DFT results

## V10MnCuSi4 in #121
GGA-PBEsol results
cell volume per atom: 12.3 Å^3/atom

## Zn3Si in #65
BEEF-vdW results
cell volume per atom: 15.6 Å^3/atom

## beta1-trinickel silicide
SCAN results
cell volume per atom: 10.3 Å^3/atom

## RbBa2TaO5 in Immm
SevenNet-l3i5+D3(BJ) (machine-learned potential) results
cell volume per atom: 18.0 Å^3/atom

## Bi3Te2S in #164
rev-vdW-DF2 results
cell volume per atom: 32.3 Å^3/atom

## Ba5In2Ga in #55
r²SCAN results
cell volume per atom: 41.8 Å^3/atom

## Nb10C7 in C2/m
r²SCAN results
cell volume per atom: 13.0 Å^3/atom

## CsRbBrI in #123
optB88-vdW results
cell volume per atom: 50.1 Å^3/atom

## yttrium oxide carbodiimide in #194
r²SCAN results
cell volume per atom: 13.9 Å^3/atom

## Sr2ZnGeS5 in #15
r²SCAN results
cell volume per atom: 24.5 Å^3/atom

## MoNi7 in #187, (0001) in-plane biaxial strain of -1%
PET-OMat-S (machine-learned potential) results
cell volume per atom: 11.2 Å^3/atom

## Zr4SiN5 in #166
GGA-PBEsol results
cell volume per atom: 11.0 Å^3/atom

## Ti0.762V0.238Te2 in #164, substitutionally disordered alloy
r2SCAN+rVV10 results
cell volume per atom: 27.0 Å^3/atom

## BaCaAl4O8 in Imm2
r²SCAN results
cell volume per atom: 13.1 Å^3/atom

## orthorhombic BaBr2 in Pnma
PET-MAD (a learned potential that was trained on r2SCAN), at its own relaxed structure and not DFT's results
cell volume per atom: 34.5 Å^3/atom
measured: volume 33.90 Å³/atom (diffraction)

## Cu10SnGe in #12
LDA results
cell volume per atom: 12.1 Å^3/atom

## WCrRh6 in #123
r²SCAN results
cell volume per atom: 13.8 Å^3/atom

## LiYS2 in P-3m1
GGA-PBEsol results
cell volume per atom: 20.0 Å^3/atom

## Rb4AuI2Cl in #10
HSE results
cell volume per atom: 46.2 Å^3/atom

## TbYbS3 in Cmcm
r²SCAN results
cell volume per atom: 22.4 Å^3/atom

## YNi5 in P6/mmm
r²SCAN results
cell volume per atom: 13.2 Å^3/atom
measured: volume 13.58 Å³/atom (diffraction)

## Sn2Si3C4Ge in #156, under uniaxial strain of +1% in the [11-20] direction
GGA-PBEsol results
cell volume per atom: 14.5 Å^3/atom

## AgCd2AlO4 in I-42m
B3LYP results
cell volume per atom: 14.8 Å^3/atom

## Nb2W in C2/m
SevenNet-l3i5 (machine-learned potential) results
cell volume per atom: 17.6 Å^3/atom